crystal & symmetry & case & lab value & method & result \\
\hline
orthorhombic GeSc$_3$Se$_2$ & Immm & uniaxial strain ∥ [100]: +1.5% & - & DFT-r2SCAN & lowest optical phonon frequency at Γ (imaginary shown as negative) 112.5 cm^-1 \\
hexagonal Ge$_2$NbW & P$\bar{6}$m2 & - & - & DFT-PBEsol & lowest optical phonon frequency at Γ (imaginary shown as negative) 137.3 cm^-1 \\
GeS2 & I-42d & -1.5% biaxial strain in the (001) plane & - & DFT-HSE06 & lowest optical phonon frequency at Γ (imaginary shown as negative) 98.85 cm^-1 \\
hexagonal GaHfPt & P6$_3$/mmc & - & - & BEEF-vdW & lowest optical phonon frequency at Γ (imaginary shown as negative) 51.42 cm^-1 \\
GePbCSn & P-4m2 & - & - & DFT-PBEsol & lowest optical phonon frequency at Γ (imaginary shown as negative) 29.96 cm^-1 \\
cubic GaOSc$_3$ & Pm$\bar{3}$m & with the lattice vectors of Sc$_3$FeO & - & DFT-r2SCAN & lowest optical phonon frequency at Γ (imaginary shown as negative) 143.2 cm^-1 \\
SiBr2Cl & C2/m & - & - & r2SCAN+D3(BJ) & lowest optical phonon frequency at Γ (imaginary shown as negative) 22.47 cm^-1 \\
Cu3AsSe4 & P-43m & - & - & DFT-PBEsol & lowest optical phonon frequency at Γ (imaginary shown as negative) 60.99 cm^-1 \\
CsRbPb2STe2 & Cm & +5.4% shear strain between [001] and [010] & - & DFT-PBEsol & lowest optical phonon frequency at Γ (imaginary shown as negative) 17.12 cm^-1 \\
tetragonal Ag$_2$Au & I4/mmm & - & - & DFT (LDA) & lowest optical phonon frequency at Γ (imaginary shown as negative) 92.42 cm^-1 \\
GaB2As2Sb & P3m1 & - & - & DFT-HSE06 & lowest optical phonon frequency at Γ (imaginary shown as negative) 70.95 cm^-1 \\
ZnTiF6 & R-3 & - & - & DFT-PBEsol & lowest optical phonon frequency at Γ (imaginary shown as negative) 63.26 cm^-1; direction-averaged optical dielectric constant 2.608; n$_∞$ (orientational average) 1.615; linear birefringence (e-ray index minus o-ray index) 0.008 \\
rhombohedral AgBiIn & R3m & - & - & PET-OMAD-S (machine-learned potential) & lowest optical phonon frequency at Γ (imaginary shown as negative) 32.63 cm^-1 \\
monoclinic C$_3$SSe$_2$Y$_6$ & C2/m & - & - & DFT-PBEsol & lowest optical phonon frequency at Γ (imaginary shown as negative) 125.3 cm^-1 \\
skippenite (Bi$_2$Se$_2$Te) & R$\bar{3}$m & [1$\bar{1}$00], [11$\bar{2}$0] shear strain component = +2.4% & - & r2SCAN+D3(BJ) & lowest optical phonon frequency at Γ (imaginary shown as negative) 41.07 cm^-1 \\
BeZn2CdSe4 & P-42m & on the lattice of BeZn2CdS4 & - & DFT-r2SCAN & lowest optical phonon frequency at Γ (imaginary shown as negative) 38.36 cm^-1; direction-averaged optical dielectric constant 6.287; n$_∞$ (orientational average) 2.507; linear birefringence (e-ray index minus o-ray index) -0.020 \\
WRh & P4/mmm & - & - & DFT (LDA) & lowest optical phonon frequency at Γ (imaginary shown as negative) 142.1 cm^-1 \\
GaS & Pnnm & - & GaS (P63/mmc): electronic permittivity 7.2 (in the basal plane, at 295 K, by far-infrared transmission, on a single crystal), refractive index 2.715 (at 633 nm) & DFT-PBEsol & lowest optical phonon frequency at Γ (imaginary shown as negative) 62.37 cm^-1; direction-averaged optical dielectric constant 7.399; n$_∞$ (orientational average) 2.720 \\
orthorhombic RhV & Pmma & with the lattice vectors of CrRh & - & DFT-HSE06 & lowest optical phonon frequency at Γ (imaginary shown as negative) -89.33 cm^-1 \\
tetragonal IrMo$_2$Rh & P4/mmm & +1.6% isotropic strain within the (001) plane & - & DFT-HSE06 & lowest optical phonon frequency at Γ (imaginary shown as negative) 120.8 cm^-1 \\
LuSbO4 & I41/a & on the lattice of LaSbO4 & - & DFT-PBEsol & lowest optical phonon frequency at Γ (imaginary shown as negative) 61.08 cm^-1 \\
RbKNb2O6 & R3m & - & - & r2SCAN+D3(BJ)-ATM & lowest optical phonon frequency at Γ (imaginary shown as negative) 156.4 cm^-1; direction-averaged optical dielectric constant 4.846; n$_∞$ (orientational average) 2.201; linear birefringence (e-ray index minus o-ray index) -0.111 \\
tetragonal CoPt & P4/nmm & with the lattice vectors of RuPt & - & SevenNet-0 (machine-learned potential) & lowest optical phonon frequency at Γ (imaginary shown as negative) 32.57 cm^-1 \\
TiPt2 & Immm & - & - & MEAM (force field) & lowest optical phonon frequency at Γ (imaginary shown as negative) 110.2 cm^-1 \\
orthorhombic CoSi & Pnma & +2.4% isotropic strain within the (001) plane & - & DFT-r2SCAN & lowest optical phonon frequency at Γ (imaginary shown as negative) 155.7 cm^-1 \\
tetragonal In$_2$O$_5$Sr$_2$ & I$\bar{4}$2m & - & - & DFT-PBEsol & lowest optical phonon frequency at Γ (imaginary shown as negative) 125.4 cm^-1; direction-averaged optical dielectric constant 4.379; n$_∞$ (orientational average) 2.092; linear birefringence (e-ray index minus o-ray index) 0.036 \\
trigonal Ga$_2$NiRh$_3$ & P$\bar{3}$m1 & - & - & PET-OMat-S (machine-learned potential) & lowest optical phonon frequency at Γ (imaginary shown as negative) 112.0 cm^-1 \\
tetragonal Al$_2$InRe & I4/mmm & with the lattice vectors of MnInAl$_2$ & - & SevenNet-0 (machine-learned potential) & lowest optical phonon frequency at Γ (imaginary shown as negative) 63.19 cm^-1 \\
Ta2Si & I4/mcm & +3% biaxial strain in the (001) plane & - & PET-OMAD-S (machine-learned potential) & lowest optical phonon frequency at Γ (imaginary shown as negative) 95.25 cm^-1 \\
MgIn2SiO6 & R3 & - & - & DFT-PBEsol & lowest optical phonon frequency at Γ (imaginary shown as negative) 141.5 cm^-1; direction-averaged optical dielectric constant 4.230; n$_∞$ (orientational average) 2.057; linear birefringence (e-ray index minus o-ray index) -0.069 \\
tetragonal NiSn$_4$ & I4/mmm & ε$_{biax}$ = +2.4% in the (001) plane, all other strains zero & - & DFT-PBEsol & lowest optical phonon frequency at Γ (imaginary shown as negative) 18.73 cm^-1 \\
TiPSe & Immm & - & - & PET-OMat-S (machine-learned potential) & lowest optical phonon frequency at Γ (imaginary shown as negative) 129.8 cm^-1 \\